Computed values

compound & symmetry & case & experiment & method & result \\
\hline
BaAu2Al3 & C2/m & - & - & r²SCAN & average QTAIM charge of Ba 1.26 e; average QTAIM charge of Au -2.66 e; average QTAIM charge of Al 1.35 e \\
ZnS & P3m1, no. 156 & -1% biaxial strain in the (10-10) plane & unstrained ZnS (8-layer polytype, P63mc): volume = 19.71 Å³/atom (diffraction) & Stillinger-Weber (force field) & V/N 19.6 Å³/atom \\